TiAgF6 (P-1, 8 atoms per cell, diffraction) by measurement -> volume of the unit cell 113 Å³
NiO (rock-salt, Fm-3m, 8 atoms per cell, paramagnetic phase, approximate) by measurement -> volume of the unit cell 73 Å³
TiN (Fm-3m, Z = 4) by measurement -> volume of the unit cell 76 Å³
PdCoO2 (delafossite 3R, R-3m, hexagonal axes, Z = 3, hexagonal setting, powder X-ray diffraction) by measurement -> volume of the unit cell 123 Å³
Ho5Ir4Si10 (Sc5Co4Si10 type, P4/mbm, 38 atoms per cell) by measurement -> volume of the unit cell 664 Å³
W2Zr (C15 Cu2Mg type, Fd-3m, 24 atoms per cell) by measurement -> volume of the unit cell 442 Å³
BaSe (rock salt, Fm-3m, 8 atoms per cell, X-ray diffraction) by measurement -> volume of the unit cell 289 Å³
Ti3SiC2 (P63/mmc, Z = 2, powder, XRD) by measurement -> volume of the unit cell 144 Å³
CuH6C3N4O4 (R-3, hexagonal axes, 324 atoms per cell, 100 K, diffraction) by measurement -> volume of the unit cell 3590 Å³
CeSb (rock salt, Fm-3m, Z = 4) by measurement -> volume of the unit cell 263 Å³
BiFeO3 (rhombohedral perovskite, R3c, hexagonal axes, 30 atoms per cell, powder, calcined at 800 C, multiphase sample, XRD Rietveld) by measurement -> volume of the unit cell 374 Å³
Ca2FeClO3 (P4/nmm, 14 atoms per cell, diffraction) by measurement -> volume of the unit cell 202 Å³
K2Hg(CN)4 (H1_1 (spinel type), Fd-3m, Z = 8, diffraction) by measurement -> volume of the unit cell 2090 Å³
YCrO3 (Pnma, 20 atoms per cell, 290 K, joint Rietveld refinement of X-ray and neutron powder diffraction) by measurement -> volume of the unit cell 218 Å³
YbMnO3 (hexagonal, P63cm, Z = 6) by measurement -> volume of the unit cell 364 Å³
TbVSe2O8 (P21/m, Z = 4, 293 K, diffraction) by measurement -> volume of the unit cell 630 Å³
SmFe2Ge2 (CeAl2Ga2 type, I4/mmm, 10 atoms per cell) by measurement -> volume of the unit cell 168 Å³
Cs2TcF6 (P-3m1, 9 atoms per cell, 200 K, diffraction) by measurement -> volume of the unit cell 168 Å³
MgSc (CsCl type, Pm-3m, 2 atoms per cell, 298 K) by measurement -> volume of the unit cell 47 Å³
NpN (NaCl type, Fm-3m, 8 atoms per cell) by measurement -> volume of the unit cell 117 Å³
H12C4BrN (P4/nmm, 36 atoms per cell, 150 K, diffraction) by measurement -> volume of the unit cell 320 Å³
CsYbS2 (R-3m, hexagonal axes, 12 atoms per cell) by measurement -> volume of the unit cell 335 Å³
CsNdTe2 (R-3m, hexagonal axes, 12 atoms per cell, single crystal, single-crystal X-ray diffraction) by measurement -> volume of the unit cell 489 Å³
FeRh (cP2, Pm-3m, 2 atoms per cell) by measurement -> volume of the unit cell 27 Å³